Ba2MgS2Br2 in I4/mmm
functional: PET-OMat-S+D3(BJ) (machine-learned potential)
G_Hill: 19.13 GPa
VRH Young's modulus: 49.27 GPa
C11: 76.21 GPa
C12: 24.04 GPa
C13: 20.46 GPa
C33: 67.62 GPa

orthorhombic κ-Ga2O3
functional: DFT-r2SCAN
electron effective mass along a: 0.26 mₑ
electron effective mass along b: 0.26 mₑ
m_e*[001]: 0.27 mₑ
lab value: Ga2O3 (beta, monoclinic, C2/m): electron mass 0.28 m_e; Ga2O3 (β, C2/m): electron mass 0.28 m_e

PtPdHgIn in Pmmm, at 4 GPa
functional: WC
density of states N(E) averaged over approximately E_F ± 0.2 eV: 0.426 states/eV per atom
mean magnitude of the group velocity on the Fermi surface: 6.860 10⁵ m/s

RbSi in P-43n
functional: DFT-r2SCAN
ΔE_hull: 0.0 meV atom⁻¹
E_coh: 2.84 eV/atom
density: 2.69 g/cc

Mg2AlSn in I4/mmm
functional: DFT-r2SCAN
width of the hyperbolic frequency range: 0.00 eV
average interband dielectric loss factor ε″ over the 800–2500 nm band: 24

alpha-MoTe2, (0001)-oriented surface, terminated by Te over Mo, from the bulk band edges
functional: r2SCAN+rVV10
surface ionisation energy: 4.9 eV
lab value: surface ionisation energy 4.9 eV ((0001) face, photoemission)

BaTe (100)/PbTe (110) heterojunction, coincidence cell 2
functional: r2SCAN+rVV10 with HSE06 band edges
barrier height for holes going from BaTe to PbTe: -0.363 eV
barrier height for electrons going from PbTe to BaTe: 1.30 eV

Zr2CuP in Amm2
functional: DFT-r2SCAN
unscreened intraband plasma energy: 3.90 eV
minimum unscreened ħω_p over polarizations: 3.05 eV
lowest plasmon energy ħω_pl: 17.67 eV
solar absorptance at zero transmittance: 51 %
VLT (10 nm film): 26 %
width of the hyperbolic frequency range: 0.00 eV

Ba5Eu8Zn4O21 in I4/m
functional: DFT-HSE06
theoretical band gap E_g: 3.1 eV

monoclinic KClO3
functional: DFT-r2SCAN
vibrational contribution to the free energy at 50 K: 67 meV atom⁻¹
vibrational contribution to the free energy at 100 K: 63 meV atom⁻¹
vibrational contribution to the free energy at 200 K: 46 meV atom⁻¹
vibrational contribution to the free energy at 298 K: 21 meV atom⁻¹
vibrational contribution to the free energy at 600 K: -90 meV atom⁻¹
vibrational contribution to the free energy at 1000 K: -292 meV atom⁻¹

LiCoTiSe3 in P21/m
functional: DFT-r2SCAN
ΔE_hull: 35 meV atom⁻¹
E_coh: 4.12 eV/atom
density: 4.66 g/cc

BaAl2Te4 in P4/nbm, Al interstitial
functional: r2SCAN+rVV10 with HSE06 band edges
remark: further charges may be stable
unpaired electron count at charge +2: 1
unpaired electron count at charge +1: 0.00
unpaired electron count at charge 0: 1

La4Pd3Ga in Pmm2, (011)-oriented surface, terminated by La over Pd and Ga
functional: DFT-r2SCAN
WF: 3.2 eV

CeH2CP2O6 in C2/m
functional: r2SCAN+U
ΔE_hull: 124 meV atom⁻¹
density: 3.65 g/cc

alpha-Ge, Y on a lattice site, in the growth that favours it most
functional: r2SCAN with HSE06 band edges
formation energy in the -1 charge state with the Fermi level at the valence band maximum: 3.50 eV

Mg3SeO2 in Cmc2_1
functional: PET-OMAD-S+D3(BJ) (machine-learned potential)
elastic-constant Debye temperature T_D: 503.1 K

TaWV2S8 in Pmm2, neutral antisite Ta on the vanadium sublattice (site 2 of 2), 24-atom cell
functional: rVV10
density of states N(E) averaged over approximately E_F ± 0.4 eV: 0.459 states/eV per atom
spin polarisation near the Fermi level: -10.13 %
total spin magnetic moment of the cell: 3.608 μB
highest spin magnetic moment among all atomic sites: 1.036 μB

C6H8N2O2 in P2_1/c
functional: r2SCAN+rVV10
mean Bader effective charge Q_B of C: 0.30 e
mean Bader effective charge Q_B of H: 0.10 e
mean Bader effective charge Q_B of O: -0.61 e
mean Bader effective charge Q_B of N: -0.67 e

Ba2CuO3 in Immm
functional: PBEsol+DMFT
largest screened d-shell local moment in the paramagnetic phase: 0.055 μB
max. instantaneous d moment: 0.689 μB
mass enhancement factor: 1.199

Y5Sc4Ga4 in I4/m
functional: DFT-r2SCAN
Y 4d electron count per atom (filled states): 1.9
DOS-weighted average of E − E_F over occupied Y 4d states: -1.47 eV
Sc 3d electron count per atom (filled states): 1.8
DOS-weighted average of E − E_F over occupied Sc 3d states: -1.13 eV
Ga 4s electron count per atom (filled states): 1.2
DOS-weighted average of E − E_F over occupied Ga 4s states: -6.35 eV

Ca2MgAu in P4/mmm
functional: DFT-r2SCAN
elastic tensor component C11: 64.4 GPa
elastic tensor component C12: 24.9 GPa
elastic tensor component C13: 28.3 GPa
elastic tensor component C33: 34.3 GPa
elastic tensor component C44: 27.0 GPa
elastic tensor component C66: 16.1 GPa

Ta2NbWS8 in Pmm2, substitutional Br on the S site (site 4 of 4), 1 in 32
functional: r2SCAN+D3(BJ)
a: 3.290 Å
b: 12.31 Å
unit cell dimension c: 5.710 Å
⟨d_NN⟩ (dopant site, 3-fold coordination): 2.638 Å
relative variation of the volume per atom: 0.709 %

GaSnON in Pca2_1, at 300 K
functional: r2SCAN+rVV10
median v_g of heat-carrying phonons along the direction of lowest κ: 1.6 km s⁻¹
median relaxation time τ of the heat carriers in the most thermally resistive direction: 210 ps

Tl3PaF8 in Pm-3m
functional: DFT-r2SCAN
ΔE_hull: 7 meV atom⁻¹
E_coh: 4.68 eV/atom
density: 7.14 g/cc
E_form (SOC): -3.005 eV/atom

In6GaSn2 in C2/m
functional: DFT-r2SCAN
real part ε_1 of the complex permittivity for 633 nm light: -42
imaginary permittivity ε″ at 633 nm: 23

CuAu-ordered CuInS2 in P-4m2, interstitial H, in the growth that favours it most
functional: r2SCAN with HSE06 band edges
formation energy in the +1 charge state with the Fermi level at the valence band maximum: 0.85 eV
formation energy in the 0 charge state with the Fermi level at the valence band maximum: 1.96 eV
formation energy in the -1 charge state with the Fermi level at the valence band maximum: 3.09 eV

Ba2AgCuS2F2 in P-4m2, holes
functional: HSE06 + spin-orbit coupling
thermopower S with 1e+18 carriers/cm³ at 600 K: 692 μV K⁻¹
thermopower S with 1e+19 carriers/cm³ at 600 K: 493 μV K⁻¹
thermopower S with 1e+20 carriers/cm³ at 600 K: 295 μV K⁻¹
thermopower S with 1e+21 carriers/cm³ at 600 K: 102 μV K⁻¹

NaMn3V4O12 in C2/m
functional: r2SCAN+U
solar absorptance at zero transmittance: 73 %
VLT (10 nm film): 78 %
average interband dielectric loss factor ε″ over the 800–2500 nm band: 9.7

Ba2Ru2Ga5 in P4/mmm
functional: DFT-r2SCAN
V/N: 26 Å³ per atom

Li2CaOS in P4/mmm
functional: BLYP
enthalpy of formation: -2.1 eV/atom

SrAgSbTe3 in P2_1/m
functional: r2SCAN+rVV10
ΔE_hull: 42 meV atom⁻¹
E_coh: 3.28 eV/atom
density: 6.17 g/cc
E_form (SOC): -0.702 eV/atom

octahydridosilsesquioxane (Si2O3H2) in R-3
functional: rev-vdW-DF2
V/N: 12 Å³ per atom
lab value: volume 12.80 Å³/atom (29 K, diffraction)